Task: estimate the AFQMC on cohesion (with the RPA's size correction) result for monoclinic MgMo₂O₇ (magnesium dimolybdate) (C2, #5).
Answer: E_coh (AFQMC) 5.56 eV/atom and fraction of the cohesive energy due to electron correlation 54 %

Task: estimate the hybrid DFT (HSE06) result for GaAlTeO6 (P-31c).
Answer: net magnetization 0.00 μB/atom

Q: What does DFT (r2SCAN) give for LaPd6As4 (P-6m2)?
A: The Drude plasma energy ħΩ_p is 3.32 eV, the Fermi-surface rms average of v_F is 3.93 ×10⁵ m/s, the interconnect figure of merit ρλ is 19.0 ×10⁻¹⁶ Ω m², the minimum unscreened plasma frequency is 2.84 eV, the plasma frequency along the direction where it is highest is 4.12 eV and the product of resistivity and electron mean free path along the most favourable axis is 13.4 ×10⁻¹⁶ Ω m².

Q: What does DFT (r2SCAN) give for rhombohedral TiSn(BO₃)₂ (R-3, #148)?
A: The average volume per atom is 11.1 Å³ per atom.

Task: estimate the DFT (r2SCAN) result for trigonal AcPdSbH (P3m1, #156).
Answer: computed band gap with SOC 0.00 eV

Task: estimate the DFT (PBEsol) result for rhombohedral BeCuP (R-3m, #166).
Answer: average volume per atom 12.3 Å³ per atom

Q: What does hybrid DFT (HSE06) give for monoclinic Ba₂Cu₂PuSe₅ (C2/m, #12)?
A: The computed smallest valence-to-conduction band separation at the same k-point is 0.54 eV.

Task: estimate the DFT (r2SCAN) result for a random alloy of Si0.867Tc0.133C (F-43m).
Answer: average Si–C nearest-neighbor distance 1.89 Å and average Tc–C nearest-neighbor distance 2.02 Å

Task: estimate the DFT (r2SCAN) result for monoclinic SrTi(PO₄)₂ (C2/c, #15) (at 300 K).
Answer: 50% thermal conductivity accumulation frequency 67 1/cm and 90% thermal conductivity accumulation frequency 347 1/cm

Q: What does DFT (r2SCAN) give for rhombohedral Fe₅IrSi₂ (R3m, #160)?
A: The net magnetization is 1.51 μB/atom.

Q: What does PET-OMAD-S (machine-learned potential) give for CaMgPt2Al (I-4m2)?
A: The G_VRH is 26.53 GPa, the isotropic Young's modulus in the Voigt–Reuss–Hill (VRH) scheme is 72.70 GPa, the elastic constant C11 is 110.8 GPa, the elastic constant C12 is 71.55 GPa, the elastic constant C13 is 84.40 GPa and the elastic constant C33 is 162.1 GPa.

Q: What does r²SCAN+rVV10 with HSE06 band edges give for a vacancy on the S sublattice in rock-salt barium sulfide (Fm-3m, #225) (remark: further charges may be stable)?
A: The number of unpaired electrons per defect of charge +2 is 0.00, the number of unpaired electrons per defect of charge +1 is 1 and the number of unpaired electrons per defect of charge 0 is 0.00.

Q: What does DFT (PBEsol) give for orthorhombic Fe₅Ge₂Si (Fmmm, #69) (remark: not the ground state)?
A: The mass per unit volume is 8.550 g cm⁻³, the mean nearest-neighbour (NN) spacing is 2.411 Å, the unit cell dimension a is 5.619 Å, the cell length b is 5.622 Å, the c-axis length is 11.13 Å and the mean Ge-site bond distance (CN = 14) is 2.592 Å.

Q: What does DFT (r2SCAN) give for orthorhombic LiSrAs (Pnma, #62)?
A: The average volume per atom is 23.2 Å³ per atom.
Experiment gives it a volume of 23.13 Å³/atom (295 K, diffraction).

Task: estimate the DFT (r2SCAN) result for tetragonal Mg₄Rh₃Pd (I4/mmm, #139).
Answer: EFG tensor eigenvalue V_zz for Mg -0.20 ×10²¹ V/m², quadrupole asymmetry parameter for magnesium 0.93, Mg quadrupolar coupling magnitude 0.954 MHz, position of the highest-frequency peak in the magnesium NQR spectrum 0.255 MHz, EFG tensor eigenvalue V_zz for Pd 0.67 ×10²¹ V/m² and quadrupole asymmetry parameter for palladium 0.00

Q: What does Boltzmann equation in r²SCAN+rVV10 give for orthorhombic MgAl₃SiP₅ (C222₁, #20) (temperature: 300)?
A: The mean phonon thermal conductivity κ_ph at 300 K calculated using r2SCAN with van der Waals corrections is 39.4 W/(m K), the smallest principal value of the lattice thermal conductivity tensor at 300 K from the Boltzmann transport equation with r²SCAN is 33.42 W/(m K), the ratio of maximum to minimum directional lattice thermal conductivity at 300 K from the Boltzmann transport equation with the r2SCAN functional is 1.28, the average phonon linewidth-to-frequency ratio at 300 K from the Boltzmann transport equation with r2SCAN is 0.39 % and the coherence fraction κ_C/(κ_P + κ_C) at 300 K from r2SCAN BTE calculations is 1.21 %.

Task: estimate the r²SCAN+rVV10 result for monoclinic Cs₃GeTe₃ (C2/c, #15).
Answer: computed bandgap energy 1.45 eV

Q: What does r²SCAN+U+rVV10 give for hexagonal Cs₃Mo₂Cl₉ (P6₃/mmc, #194)?
A: The average on-site force constant of Cs is 27 N/m, the average on-site force constant of Mo is 252 N/m and the average on-site force constant of Cl is 77 N/m.

Task: estimate the r²SCAN+U result for rhombohedral ZnMn₂SnO₆ (R3, #146) (at 600 K).
Answer: frequency at 50% cumulative lattice thermal conductivity for 100 nm grains 72 1/cm and frequency at 90% cumulative lattice thermal conductivity for 100 nm grains 191 1/cm

Q: What does DFT (r2SCAN) give for orthorhombic Y₅ZrPt₆ (Immm, #71)?
A: The ε″ (interband, 3 eV) is 5.8 and the ε″ (interband, 5 eV) is 14.

Task: estimate the DFT (r2SCAN) result for orthorhombic Sr₂GeO₄ (strontium orthogermanate) (Pna2₁, #33).
Answer: average vibrational frequency of the strontium atoms 136 1/cm, average vibrational frequency of the germanium atoms 301 1/cm and average vibrational frequency of the oxygen atoms 405 1/cm

Q: What does DFT (PBEsol) give for InAuCu2Sn8 (I4/mmm)?
A: The lowest optical phonon frequency at Γ (imaginary shown as negative) is 34.74 1/cm.

Task: estimate the hybrid DFT (HSE06) result for Ac2S2Te (P-3m1).
Answer: computed bandgap energy 3.09 eV

Task: estimate the DFT (r2SCAN) result for cubic ScNi₂ (Fd-3m, #227).
Answer: shear elastic modulus 67.3 GPa, Young's modulus of elasticity 177 GPa, Poisson's ratio σ 0.31, mass per unit volume 6.71 g cm⁻³, hydrostatic bulk modulus 156 GPa and universal anisotropic index 0.35